At the PBEsol+DMFT level, Ti2MoCo (P4/mmm) shows a γ of 12.504 mJ/(mol K²).

According to PBEsol+DMFT, Co3 Rh5 (P4/mmm, tetragonal) has a γ of 65.192 mJ/(mol K²).

According to PBEsol+DMFT, Ir1 Rh1 Ta1 Zn1 (I-4m2, tetragonal) (-0.75% uniaxial strain along [001]) has a γ of 2.632 mJ/(mol K²).

At the PBEsol+DMFT level, a film with its surfaces parallel to the (0001) planes of Fe2 Ru2 V3 (about 12 Å thick (on the ordered crystal's own axes)) shows a γ of 54.544 mJ/(mol K²).

At the PBEsol+DMFT level, Se4 V1 Zn2 (I-4, tetragonal) (+2.4% biaxial strain in the (001) plane) shows a γ of 27.258 mJ/(mol K²).

At the PBEsol+DMFT level, Au1 V1 (P21/m, monoclinic) shows a γ of 5.560 mJ/(mol K²).

According to PBEsol+DMFT, Co3 Nb2 Ni3 (C222, orthorhombic) has a γ of 47.176 mJ/(mol K²).

At the PBEsol+DMFT level, Ru2IrO6 (P-3m1) (-1.6% biaxial strain in the (0001) plane) shows a γ of 10.620 mJ/(mol K²).

At the PBEsol+DMFT level, hcp Fe (P63/mmc, hexagonal) shows a γ of 4.277 mJ/(mol K²). When Fe (Im-3m) is measured, the Sommerfeld coefficient is 4.98 mJ/(mol K²) (low temperature, low-temperature heat capacity).

At the PBEsol+DMFT level, Cu1 Mo1 Ni1 Ti3 (I4/mmm, tetragonal) (-1% biaxial strain in the (110) plane) shows a γ of 21.042 mJ/(mol K²).

According to PBEsol+DMFT, L21 TiCo2Ga has a γ of 20.168 mJ/(mol K²).

According to PBEsol+DMFT, Co4Ni4N (I4/mmm) (+3.6% uniaxial strain along [001]) has a γ of 137.97 mJ/(mol K²).

At the PBEsol+DMFT level, C1 Rh1 W2 (P63/mmc, hexagonal) shows a γ of 6.260 mJ/(mol K²).

According to PBEsol+DMFT, orthorhombic FeB4 (-3% biaxial strain in the (001) plane) has a γ of 3.960 mJ/(mol K²). Experiment gives unstrained FeB4 (Pnnm) a Sommerfeld coefficient of 10.2 mJ/(mol K²) (from the specific heat).

According to PBEsol+DMFT, the (010) surface of MoPt2SiGe2 (Pmc21) (9.3 Å film) has a γ of 8.598 mJ/(mol K²).

According to PBEsol+DMFT, TiRu2Ni (I-4m2) has a γ of 12.860 mJ/(mol K²).

According to PBEsol+DMFT, a film with its surfaces parallel to the (100) planes of Mn1 Sc1 Si1 (about 8 Å thick (on the ordered crystal's own axes), with Fe for the outermost Mn) has a γ of 35.43 mJ/(mol K²).

According to PBEsol+DMFT, B1 C1 Co4 Sc2 Si2 (Amm2, orthorhombic) has a γ of 12.74 mJ/(mol K²).

According to PBEsol+DMFT, Co6 Ge2 Ni1 Si2 (P3m1, trigonal) has a γ of 57.72 mJ/(mol K²).

According to PBEsol+DMFT, the (010) surface of Ti2GaSi3 (Amm2) (3.6 Å film) has a γ of 10.836 mJ/(mol K²).

According to PBEsol+DMFT, Ni6 Pt2 Zr1 (Immm, orthorhombic) has a γ of 44.622 mJ/(mol K²).

According to PBEsol+DMFT, Fe2 Ni2 Ta1 Zn1 (P-4m2, tetragonal) (2 + 2 superlattice) has a γ of 27.534 mJ/(mol K²).

At the PBEsol+DMFT level, the Ca1 Co1 Sb2(101) surface (P4/nmm, tetragonal) (7.8 Å film) shows a γ of 15.020 mJ/(mol K²).

According to PBEsol+DMFT, W2NbS5Te (P3m1) has a γ of 7.119 mJ/(mol K²).